First-principles data

Crystal & Symmetry & Theory & Hydrostatic bulk modulus [GPa] & experiment \\
\hline
Sb2Se3 & R-3c & r²SCAN+rVV10 & 23.1 & Sb2Se3 (Pnma): bulk modulus 32.7 GPa (powder, pressure-volume equation of state) \\
orthorhombic VNi5 & Cmmm & r2SCAN & 229 & - \\
SrAgSbSe3 & P21/m & r²SCAN+rVV10 & 40.9 & - \\
monoclinic AgVOF4 & P2_1/c & r2SCAN & 25.7 & - \\
NbRuRhAu & Pmmm & r2SCAN & 245 & - \\
monoclinic Ba3In2As4 & C2/c & r²SCAN+rVV10 & 40.8 & - \\
Ba2CuSnS5 & Cmc21 & r²SCAN+rVV10 & 35.7 & - \\
cadmium thiogallate (CdGa2S4) & - & r2SCAN & 43.6 & - \\